Simulation summary

Q: What does r2SCAN+U shifted to the HSE06 gap give for Li4CrMoO6 (C2)?
A: The calculated optical absorption onset relative to E$_{g}$ is 0.08 eV, the photon energy hν at the 10 per micron onset of direct absorption is 3.21 eV, the linear absorption coefficient (direct transitions, 589 nm) is 1.1 per μm and the limiting efficiency of a 0.5-micrometre-thick solar cell based on the direct absorption spectrum is 14.8 %.

Task: estimate the r2SCAN+U+rVV10 shifted to the HSE06 gap result for (NH4)2MoCl6 (C2/m).
Answer: refractive index n at 589 nm for polarisation normal to (100) 1.91, refractive index n$_{b}$ at 589 nm 2.26 and index of refraction along c at a wavelength of 589 nm 2.26

Task: estimate the DFT-PBEsol result for Sc$_{2}$AsPSe$_{6}$Te$_{2}$ (P1, no. 1) (remark: doubtful).
Answer: ε$_{s}$ 27.2

Q: What does rVV10 give for C$_{11}$H$_{17}$NO$_{3}$ (P1, no. 1) (+0.75% uniaxial strain along [001])?
A: The longest H–neighbour distance in the first coordination sphere is 1.105 Å and the average transverse strain is -0.322 %.

Task: estimate the DFT (r2SCAN) result for NiGeF4 (C2/c).
Answer: highest spin magnetic moment among all atomic sites 1.750 μB

Task: estimate the r2SCAN+rVV10 result for amorphous Hf93Zr7 oxide (remark: a learned potential made the glass).
Answer: minimum thermal conductivity κ$_{min}$ at 300 K from the Cahill model 0.92 W m-1 K-1, Cahill-Pohl lower limit to the thermal conductivity at high T 1.0 W m-1 K-1, longitudinal speed of sound 4.79 km/s and S-wave velocity 2.47 km/s

Task: estimate the hybrid DFT (HSE06) result for C$_{11}$H$_{13}$N$_{5}$O$_{4}$ (P2$_{1}$, no. 4).
Answer: calculated band gap 4.55 eV

Task: estimate the DFT (r2SCAN) result for Mn4GaGe (P4/nmm).
Answer: shear modulus G 57 GPa and Young's modulus (Y) 139 GPa

Task: estimate the DFT (r2SCAN) result for VSi$_{2}$ deposited on InGaP$_{2}$(001).
Answer: areal energy density of the interface 1.48 J/m²

Q: What does r2SCAN with spin–orbit coupling give for electrons in Rh$_{2}$WO$_{6}$ (P4$_{2}$/mnm, no. 136) (remark: The undoped crystal's own electrons and holes change the coefficient by 10 μV/K or more up to 10¹⁹ per cm³ at 300 K, up to 10²⁰ at 600 K and up to 10²⁰ at 900 K, and the second set's often at heavier doping and lower temperature too. Those values hang on the gap, and on giving electrons and holes the same relaxation time. r2SCAN usually makes a gap too narrow. HSE06 gives these bands a gap of 1.21 eV)?
A: The maximum power factor divided by relaxation time at 300 K is 6.0 ×10¹⁰ W/(m K² s), the maximum power factor divided by relaxation time at 600 K is 22 ×10¹⁰ W/(m K² s) and the maximum power factor divided by relaxation time at 900 K is 37 ×10¹⁰ W/(m K² s).

Q: What does hybrid DFT (HSE06) give for AgVO$_{2}$(SeO$_{3}$) (Pbcm, no. 57)?
A: The calculated minimum vertical gap between the valence and conduction bands is 1.82 eV and the calculated band gap with SOC is 1.79 eV.

Task: estimate the r2SCAN+rVV10 result for Ba$_{2}$GaTiSe$_{5}$ (Cmc2$_{1}$, no. 36).
Answer: maximum sphere-projected spin moment 0.85 μB, average spin splitting in the highest 1 eV of occupied states 0.001 eV, average spin splitting in the lowest 1 eV of unoccupied states 0.006 eV and min E(other magnetic orders) − min E(altermagnetic orders) -0.1 meV per magnetic atom

Task: estimate the rev-vdW-DF2 result for Ga$_{2}$IBr (C2/m, no. 12) (-2.4% biaxial strain in the (001) plane, other dimensions held).
Answer: calculated minimum direct band gap 0.524 eV

Q: What does DFT (r2SCAN) give for Ho$_{4}$Ga$_{2}$AlSi$_{2}$ (Amm2, no. 38)?
A: The density ρ is 7.66 g/cc, the E$_{compound}$ − E$_{competing}$ phases is 28 meV atom⁻¹ and the Fermi-level density of states is 0.54 per eV per atom.

Q: What does r2SCAN+D3(BJ)-ATM give for Ca5Se4Te (I4/m)?
A: The ΔH$_{f}$ is -2.26 eV/atom.

Q: What does hybrid DFT (HSE06) give for c-boron nitride?
A: The electronic dielectric constant is 4.41, the optical index n is 2.10, the birefringence is 0.000, the reflectivity below the band gap is 0.126 and the high-frequency polarizability α$_{∞}$ is 1.49 Å³ per formula unit.
Experiment gives BN (F-43m) an electronic permittivity of 4.5 (cubic, 300 K) and a refractive index of 2.1 (zinc blende, 300 K, infrared). Experiment gives BN (hexagonal layered (hBN), P63/mmc) a size of the birefringence of 0.9 (single crystal, at 250 nm, optically negative, imaging spectroscopic ellipsometry).

Q: What does r2SCAN+U give for RbNb$_{3}$VCl$_{11}$ (Pnma, no. 62)?
A: The Weiss temperature is 6.4 K.

Q: What does hybrid DFT (HSE06) give for CaYTi$_{2}$O$_{6}$ (Pc, no. 7)?
A: The highest Ti on-site moment magnitude within atom-centered spheres is 0.63 μB.

Q: What does hybrid DFT (HSE06) give for PbZnO$_{2}$ (Pnma, no. 62) (at 8 GPa) (remark: without LO-TO splitting)?
A: The maximum zone-center phonon frequency (no LO-TO splitting) is 587 cm⁻¹.

Task: estimate the r2SCAN with HSE06 band edges result for interstitial H in RbZn2(BO3)Cl2 (R32).
Answer: transition level ε(-/+) measured from the VBM 3.72 eV and transition level ε(-/+) measured down from the CBM 1.88 eV

Q: What does MACE-MPA-0 (machine-learned potential) give for La4GePTe2 (Cmmm)?
A: The energy difference ΔE with respect to the P2/m ordered configuration is 93.03 meV atom⁻¹.

Q: What does DFT (r2SCAN) give for FePd$_{6}$Pt (P4/mmm, no. 123)?
A: The magnetization is 0.57 T and the spin polarization at the Fermi level is -66 %.

Q: What does evGW0@r2SCAN give for Sr$_{2}$CdH$_{6}$ (Fm$\bar{3}$m, no. 225) (on the lattice of Ba2CdH6)?
A: The calculated minimum direct band gap is 2.990 eV.

Q: What does MACE-MPA-0 (machine-learned potential) give for ZnHg$_{3}$S$_{4}$ (R3m, no. 160)?
A: The C$_{44}$ is 14.93 GPa, the Hill-averaged Poisson ratio is 0.352, the longitudinal wave speed c$_{L}$ in a polycrystal is 3.359 km/s, the aggregate shear-wave velocity V$_{S}$ is 1.604 km/s and the θ$_{D}$^el is 182.9 K.

Task: estimate the hybrid DFT (HSE06) result for interstitial Co in ZrO2 (P42/nmc) (remark: further charges may be stable).
Answer: transition level ε(0/+) measured down from the CBM 0.42 eV, transition level ε(-/0) measured from the VBM 5.66 eV and transition level ε(-/0) measured down from the CBM 0.07 eV

Q: What does optB86b-vdW give for Au3Al (Immm)?
A: The calculated band gap is 0.00 eV.

Q: What does hybrid DFT (HSE06) give for PbTi4(PO4)6 (R-3)?
A: The calculated band gap is 4.55 eV.

Q: What does DFT (r2SCAN) give for Ca$_{2}$GaSbO$_{6}$ (P2$_{1}$/c, no. 14)?
A: The Bader volume averaged over Ca sites is 11.2 Å^3, the Bader volume averaged over Ga sites is 6.9 Å^3, the Bader volume averaged over Sb sites is 8.7 Å^3 and the Bader volume averaged over O sites is 12.7 Å^3.

Q: What does r2SCAN+rVV10 give for Tl2CdNpS4 (P2/m)?
A: The density of states effective mass for electrons is 9.1 m0, the effective density of states at the conduction band edge at 300 K is 6.8e+20 cm^-3, the energy of the next same-spin conduction band above the lowest conduction band is 0.00 eV, the hole mass is 0.82 m0, the m$_{dh}$* is 1.3 m0 and the effective density of states in the valence band at 300 K is 3.5e+19 cm^-3.

Q: What does DFT (r2SCAN) give for a La–La defect pair (La$_{\mathrm{Hf}}$–La$_{\mathrm{Hf}}$) in HZO (Pc, no. 7) (an ordered alloy) (remark: the host may rearrange around La_Hf–La_Hf(0); La_Hf–La_Hf can rearrange into a lower defect)?
A: The E$_{bind}$ for La$_{\mathrm{Hf}}^{×}$ + La$_{\mathrm{Hf}}^{×}$ -> (La$_{\mathrm{Hf}}$–La$_{\mathrm{Hf}}$)$^{×}$ (isolated defects minus complex) is 0.06 eV.

Q: What does DFT-PBEsol give for PbSi$_{5}$ (Fmm2, no. 42) (-3% uniaxial strain along [100])?
A: The electronic density of states near the Fermi level (within about 0.4 eV) is 0.186 states/eV per atom, the strain-induced change in total energy is 5.872 meV atom⁻¹ and the uniaxial stress (+ tensile, − compressive) is -2.361 GPa.

Q: What does r2SCAN+rVV10 give for BiSb3Te6 (P21/m)?
A: The Te 5s orbital occupancy per atom is 1.9, the mean energy of the filled tellurium 5s states measured from the valence band edge is -11.14 eV, the Te 5p orbital occupancy per atom is 4.3 and the mean energy of the filled tellurium 5p states measured from the valence band edge is -2.64 eV.